Within DFT (r2SCAN), amorphous Nb30Cu20Ni20Ti15Zr15 (at.%) (remark: a learned potential made the glass) is found to have a volumetric mass density of 7.65 g/cm^3.
tetragonal CoTa4P (I422) was studied in DFT (r2SCAN), where its Ta 5d electron count per atom (filled states) equals 4.1, its barycentre of the filled part of the Ta 5d band referenced to the Fermi energy equals -2.45 eV, its Co 3d electron count per atom (filled states) equals 7.8, its barycentre of the filled part of the Co 3d band referenced to the Fermi energy equals -2.22 eV, its P 3p electron count per atom (filled states) equals 3.6 and its barycentre of the filled part of the P 3p band referenced to the Fermi energy equals -5.56 eV.
orthorhombic Fe3NaO5 (Pnnm) was studied in hybrid DFT (HSE06), where its largest magnitude of the magnetisation integrated over one Fe-centred atomic sphere equals 4.00 Bohr magnetons and its largest magnitude of the magnetisation integrated over one O-centred atomic sphere equals 0.20 Bohr magnetons.
Within hybrid DFT (HSE06), Cr2Mo3N6 (Cm) is found to have a calculated E_gap of 0.3 eV.
Within hybrid DFT (HSE06), CsNaSeF6 (P312) is found to have a calculated E_gap of 5.8 eV.
Within PET-OMat-S (machine-learned potential), cubic PbIrNb (F-43m) (remark: without LO-TO splitting) is found to have a highest Γ-point phonon frequency of 179 cm^-1.
Within DFT (r2SCAN), tetragonal Sn4Ag3MgCa2 (P-4m2) is found to have a wavelength of the dip in R(λ) of 520 nm and a reflectance at the dip minimum of 46 %.
hexagonal Al3NiPtCoZr3 (P-6) was studied in hybrid DFT (HSE06) (remark: doubtful: it includes the strain energy of another functional's geometry), where its E_form equals -0.8 eV atom⁻¹.
tetragonal Ir5ScY4 (P4/mmm) was studied in DFT (r2SCAN), where its unscreened Drude plasma energy equals 5.31 eV, its minimum Drude plasma frequency over polarization directions equals 4.79 eV, its energy of the lowest-lying plasmon equals 11.63 eV, its plasmonic quality factor −ε_1/ε_2 at 633 nm equals 0.91, its solar absorptance α_s (opaque) equals 36 % and its visible transmittance T_vis at a film thickness of 10 nm equals 45 %.
Within DFT (r2SCAN), the (42-1) surface plane of monoclinic BiAg3Se4 (C2/m) is found to have a specific surface energy of 0.3 J/m^2.
tetragonal Ga3Mn4V (P4/mmm) was studied in DFT (r2SCAN), where its Ga 4p electron count per atom (filled states) equals 2.6 and its barycentre of the filled part of the Ga 4p band referenced to the Fermi energy equals -3.96 eV.
Within DFT (PBEsol), tetragonal PdPt6Fe (I4/mmm) is found to have a magnetic moment per atom of 0.0 Bohr magnetons per atom.
Within r2SCAN+rVV10, orthorhombic TiO7I2 (Cmc21) is found to have an electron effective mass m_e* along the b direction of 0.96 m0, an electron effective mass along c of 1.6 m0 and an electron effective mass along a of 1.8 m0.
triclinic Ga2Si2S3O3 (P1) was studied in DFT (PBEsol), where its lowest optical phonon frequency at Γ (imaginary shown as negative) equals 87.10 cm^-1, its average high-frequency dielectric constant equals 5.917 and its isotropically averaged refractive index n(λ → ∞) equals 2.432.
orthorhombic VK2RbF5 (Immm) was studied in r2SCAN+U, where its magnetic moment per atom equals 0.0 Bohr magnetons per atom.
Within DFT (r2SCAN), orthorhombic Mg3SrBaO5 (Imm2) is found to have a calculated E_gap of 2.2 eV.
Within DFT (r2SCAN), cubic PdCo4Ta (F-43m) is found to have a Ta 5d electron count per atom (filled states) of 4.1, a barycentre of the filled part of the Ta 5d band referenced to the Fermi energy of -2.91 eV, a Co 3d electron count per atom (filled states) of 7.7, a barycentre of the filled part of the Co 3d band referenced to the Fermi energy of -2.98 eV, a Pd 4d electron count per atom (filled states) of 9.2 and a barycentre of the filled part of the Pd 4d band referenced to the Fermi energy of -3.59 eV.
Electron self-trapping in cubic Zn4SeS3 (P-43m) was studied in DFT (r2SCAN) (remark: no self-trapped carrier was found), where its E_trap equals 0.00 eV.
Within DFT (r2SCAN), orthorhombic InMgRbF6 (Imma) is found to have a principal EFG component V_zz at the Rb site of -2.32 ×10²¹ V/m², an electric field gradient asymmetry η at the rubidium nucleus of 0.62, a magnitude of e²qQ/h at the Rb site of 7.48 MHz, a highest Rb NQR frequency of 3.97 MHz, a principal EFG component V_zz at the Mg site of -1.76 ×10²¹ V/m² and an electric field gradient asymmetry η at the magnesium nucleus of 0.01.
Within DFT (r2SCAN), Ge substituting for B in H4CuBO4Cl (P4/n) (1 in 4) is found to have a M_tot per cell of 3 Bohr magnetons and a maximum local spin moment of 0.592 Bohr magnetons.
triclinic AgNa2ICl6 (P1) was studied in r2SCAN+rVV10, where its E_form equals -1.1 eV atom⁻¹.
trigonal ScCdLiF6 (P-31c) was studied in DFT (r2SCAN), where its principal EFG component V_zz at the Sc site equals 1.60 ×10²¹ V/m², its electric field gradient asymmetry η at the scandium nucleus equals 0.00, its magnitude of e²qQ/h at the Sc site equals 8.53 MHz, its highest Sc NQR frequency equals 1.83 MHz, its principal EFG component V_zz at the F site equals 5.22 ×10²¹ V/m² and its electric field gradient asymmetry η at the fluorine nucleus equals 0.66.
trigonal Ir2La4I3 (P-3m1) was studied in r2SCAN+rVV10, where its bulk modulus equals 35 GPa.
monoclinic NbTeI3 (P2/c) was studied in r2SCAN+rVV10, where its stiffness matrix element C46 equals -1.3 GPa.
tetragonal AlTlF4 (P4/mmm) was studied in PET-MAD-S 1.6 (machine-learned potential) (remark: without LO-TO splitting), where its highest Γ-point phonon frequency equals 641 cm^-1.
Within DFT (r2SCAN), blödite (Na2Mg(SO4)2·4H2O) is found to have a modulus of rigidity (G) of 22.7 GPa, a tensile modulus of 56.8 GPa, a Poisson ratio of 0.25, a crystal density of 2.27 g/cm^3, a bulk modulus under hydrostatic loading of 37.5 GPa and an A_U of 0.31. In the lab, it shows a density of 2.23 g/cm³ (blödite) and a bulk modulus of 36 GPa (by x-ray diffraction under pressure, on a single crystal).
Within r2SCAN with independent particles and r2SCAN's gap, where absorption reaches 1 per μm, rutile (TiO2) (gap: own, wavelength: 589, thickness: 500) (remark: 0.53 eV above the gap) is found to have an absorption onset (α = 1 μm⁻¹) of 2.75 eV.
Holes in Ti(SeO3)2 (P21/c) was studied in r2SCAN+SOC, where its maximum S²σ/τ at 300 K equals 21 ×10¹⁰ W/(m K² s), its maximum S²σ/τ at 600 K equals 34 ×10¹⁰ W/(m K² s) and its maximum S²σ/τ at 900 K equals 37 ×10¹⁰ W/(m K² s).
tetragonal Al4Zn3Ca (P4/mmm) was studied in DFT (r2SCAN), where its stiffness matrix element C11 equals 129 GPa, its stiffness matrix element C12 equals 27.3 GPa, its stiffness matrix element C13 equals 54.7 GPa, its stiffness matrix element C33 equals 117 GPa, its stiffness matrix element C44 equals 52.2 GPa and its stiffness matrix element C66 equals 38.7 GPa.
Within r2SCAN+SOC, orthorhombic FeAcO3 (Imma) is found to have a magnetocrystalline anisotropy constant of 0.091 MJ/m³ and a magnetocrystalline anisotropy energy of 0.036 meV per magnetic atom.
Within GFN1-xTB (tight binding), beta-Ga2O3 (C2/m) (-4.5% biaxial strain in the (001) plane) is found to have an atomic volume of 11 Å^3/atom. Experiment gives unstrained Ga2O3 (C2/m) a volume of 10.44 Å³/atom (273 K, diffraction).
Ba8ZnN2 (C2/m) was studied in r2SCAN+rVV10, where its magnetic moment per atom equals 0.0 Bohr magnetons per atom.